The electron affinity of the boron atom is 0.28 eV. The electron affinity of carbon is 1.26 eV. Nitrogen has no positive electron affinity: its atomic anion is unbound. What is the electron affinity of oxygen? It is 1.46 eV.